With r2SCAN+SOC, we obtain for PdB in I4<sub>1</sub>/amd a density of states within about 0.2 eV of the Fermi energy of 0.295 states/eV per atom.
With HSE06 hybrid DFT, we obtain for Mg<sub>4</sub>Ag<sub>3</sub>Ge in R-3m a density of states within about 0.2 eV of the Fermi energy of 0.256 states/eV per atom.
Calculations on the (100) surface of LaPt2B2C in I4/mmm (3.8 Å film) with HSE06 hybrid DFT yield a density of states within about 0.2 eV of the Fermi energy of 0.268 states/eV per atom.
With DFT (PBEsol), we obtain for Al<sub>2</sub>PAs in P-6m2 a density of states within about 0.2 eV of the Fermi energy of 0.220 states/eV per atom and an avg. Fermi velocity v<sub>F</sub> of 5.508 10⁵ m/s.
With vdW-DF-cx, we obtain for the (100) surface plane of Ba<sub>2</sub>SrAg in Pnma (8.5 Å thick) a density of states within about 0.2 eV of the Fermi energy of 0.902 states/eV per atom.
Calculations on ZrTaNb2N4 in P4mm with r2SCAN meta-GGA yield a density of states within about 0.2 eV of the Fermi energy of 0.415 states/eV per atom.
With DFT-LDA, we obtain for BaAg<sub>2</sub>GaSn in Imm2 a density of states within about 0.2 eV of the Fermi energy of 0.481 states/eV per atom.
With HSE06 hybrid DFT, we obtain for Sr2BiO2 in I4/mmm a density of states within about 0.2 eV of the Fermi energy of 0.385 states/eV per atom.
Calculations on the Sc-Ir-Ag-Al compound Sc2IrAgAl4 in Amm2 (-1% (010) biaxial strain) with DFT-LDA yield a density of states within about 0.2 eV of the Fermi energy of 0.472 states/eV per atom.
Calculations on a (110) film of Hf<sub>5</sub>RuRh<sub>4</sub> (≈9 Å thick, Rh → Cu substitution at the outermost Rh sites) with r2SCAN meta-GGA yield a density of states within about 0.2 eV of the Fermi energy of 0.963 states/eV per atom.
Calculations on Nb3Ru4Zn in R-3m with r2SCAN+SOC yield a density of states within about 0.2 eV of the Fermi energy of 0.510 states/eV per atom.
Calculations on Y<sub>3</sub>PSb<sub>2</sub> in P-3m1 (+1.5% equibiaxial strain in (0001)) with DFT (PBEsol) yield a density of states within about 0.2 eV of the Fermi energy of 0.172 states/eV per atom, an E(ε) − E(0) of 3.767 meV/atom and an average in-plane normal stress (+ tensile, − compressive) of 1.562 GPa.
Calculations on V<sub>5</sub>Se<sub>4</sub> in I4/m (uniaxial strain ε = +4.5% along [100]) with vdW-DF3-opt2 yield a density of states within about 0.2 eV of the Fermi energy of 0.765 states/eV per atom.
Calculations on CuNi4AlP in P4/mmm with rVV10 yield a density of states within about 0.2 eV of the Fermi energy of 0.517 states/eV per atom.
With DFT (PBEsol), we obtain for CrPd<sub>3</sub> in I4/mmm (at 10 GPa) a density of states within about 0.2 eV of the Fermi energy of 1.175 states/eV per atom, a near-E<sub>F</sub> spin polarization of 57.51 % and a maximum spin magnetic moment on a single atom of 2.467 μ_B.
Calculations on TaPt in Cmcm (-1.5% equibiaxial strain in (010)) with r2SCAN+SOC yield a density of states within about 0.2 eV of the Fermi energy of 0.784 states/eV per atom, an avg. Fermi velocity v<sub>F</sub> of 3.481 10⁵ m/s, an E(ε) − E(0) of 10.26 meV/atom and an average in-plane normal stress (+ tensile, − compressive) of -6.452 GPa.
With r2SCAN meta-GGA, we obtain for hexagonal NiSe a density of states within about 0.2 eV of the Fermi energy of 0.584 states/eV per atom, an avg. Fermi velocity v<sub>F</sub> of 4.248 10⁵ m/s, a G<sub>VRH</sub> of 24.01 GPa, a Young's modulus (Voigt–Reuss–Hill average) of 67.70 GPa, a C11 of 172.0 GPa and a C12 of 124.0 GPa.
Calculations on ScZrZn<sub>6</sub> in P-6m2 with r2SCAN+D3(BJ)-ATM yield a density of states within about 0.2 eV of the Fermi energy of 0.363 states/eV per atom.
With r2SCAN meta-GGA, we obtain for a (110) film of Ti2ZnGe3 (about 8 Å thick (on the ordered crystal's own axes), with Mn for the outermost Ti) a density of states within about 0.2 eV of the Fermi energy of 0.493 states/eV per atom, a near-E<sub>F</sub> spin polarization of -13.49 % and a maximum spin magnetic moment on a single atom of 4.039 μ_B.
With DFT (PBEsol), we obtain for Co<sub>3</sub>PtNi<sub>2</sub> in P2/m (uniaxial strain ε = +0.75% along [010]) a density of states within about 0.2 eV of the Fermi energy of 1.157 states/eV per atom, a near-E<sub>F</sub> spin polarization of -69.74 %, a maximum spin magnetic moment on a single atom of 1.768 μ_B, an E(ε) − E(0) of 0.743 meV/atom and a uniaxial stress (+ tensile, − compressive) of 2.636 GPa.
With r2SCAN+SOC, we obtain for MgZrAuZn in F-43m a density of states within about 0.2 eV of the Fermi energy of 0.377 states/eV per atom and an avg. Fermi velocity v<sub>F</sub> of 6.005 10⁵ m/s.
Measurements on unstrained YS (Fm-3m) find a shear modulus of 48.88 GPa (single crystal, isotropic average of ultrasonic single-crystal elastic constants), a Young's modulus of 125.5 GPa (single crystal, isotropic average of ultrasonic single-crystal elastic constants), a C11 of 250 GPa and a C12 of 20 GPa. Calculations on YS in Fm-3m (constrained to the LaS lattice) with r2SCAN meta-GGA yield a density of states within about 0.2 eV of the Fermi energy of 0.572 states/eV per atom, an avg. Fermi velocity v<sub>F</sub> of 7.249 10⁵ m/s, a G<sub>VRH</sub> of 24.83 GPa, a Young's modulus (Voigt–Reuss–Hill average) of 61.21 GPa, a C11 of 86.90 GPa and a C12 of 13.82 GPa.
With r2SCAN meta-GGA, we obtain for the (10-10) surface plane of La<sub>3</sub>CoGa<sub>3</sub>Ge<sub>2</sub> in P-62m (12.4 Å thick) a density of states within about 0.2 eV of the Fermi energy of 0.362 states/eV per atom, a near-E<sub>F</sub> spin polarization of 11.75 % and a maximum spin magnetic moment on a single atom of 0.780 μ_B.
With WC, we obtain for HgSnAs in C2 a density of states within about 0.2 eV of the Fermi energy of 0.389 states/eV per atom.
Calculations on BaPt<sub>2</sub>Ga<sub>2</sub> in P4/nmm with HSE06 hybrid DFT yield a density of states within about 0.2 eV of the Fermi energy of 0.470 states/eV per atom.
With r2SCAN+rVV10, we obtain for Hf<sub>4</sub>Ni<sub>3</sub> in P6/mmm a density of states within about 0.2 eV of the Fermi energy of 0.721 states/eV per atom.
Calculations on Hf<sub>2</sub>SiGe in Pmmm with r2SCAN meta-GGA yield a density of states within about 0.2 eV of the Fermi energy of 0.387 states/eV per atom and an avg. Fermi velocity v<sub>F</sub> of 5.314 10⁵ m/s.
Calculations on Ni<sub>2</sub>W<sub>2</sub>Si<sub>3</sub>Ge in P4mm (strained +4.5% in shear between [100] and [001]) with GAM yield a density of states within about 0.2 eV of the Fermi energy of 0.711 states/eV per atom, an E(ε) − E(0) of 9.042 meV/atom and a shear stress σ<sub>s</sub> of 5.299 GPa.
Calculations on ScRh2Ni in P4/mmm with BEEF-vdW yield a density of states within about 0.2 eV of the Fermi energy of 1.186 states/eV per atom, an avg. Fermi velocity v<sub>F</sub> of 3.092 10⁵ m/s, a G<sub>VRH</sub> of 71.80 GPa, a Young's modulus (Voigt–Reuss–Hill average) of 187.9 GPa, a C11 of 230.2 GPa and a C12 of 119.0 GPa.
With PBEsol+SOC, we obtain for VWMoSe<sub>6</sub> in P3m1 (constrained to the NbWMoSe<sub>6</sub> lattice) a density of states within about 0.2 eV of the Fermi energy of 0.198 states/eV per atom, a maximum spin magnetic moment on a single atom of 0.851 μ_B and a maximum on-site orbital magnetic moment (absolute value) of 0.001 μ_B.
With r2SCAN meta-GGA, we obtain for HfVCoSi<sub>2</sub> in I-4m2 (constrained to the HfZrCoSi<sub>2</sub> lattice) a density of states within about 0.2 eV of the Fermi energy of 0.765 states/eV per atom, a near-E<sub>F</sub> spin polarization of -0.81 % and a maximum spin magnetic moment on a single atom of 2.563 μ_B.
With r2SCAN meta-GGA, we obtain for TaCoAl<sub>5</sub> in P4/mmm a density of states within about 0.2 eV of the Fermi energy of 0.441 states/eV per atom.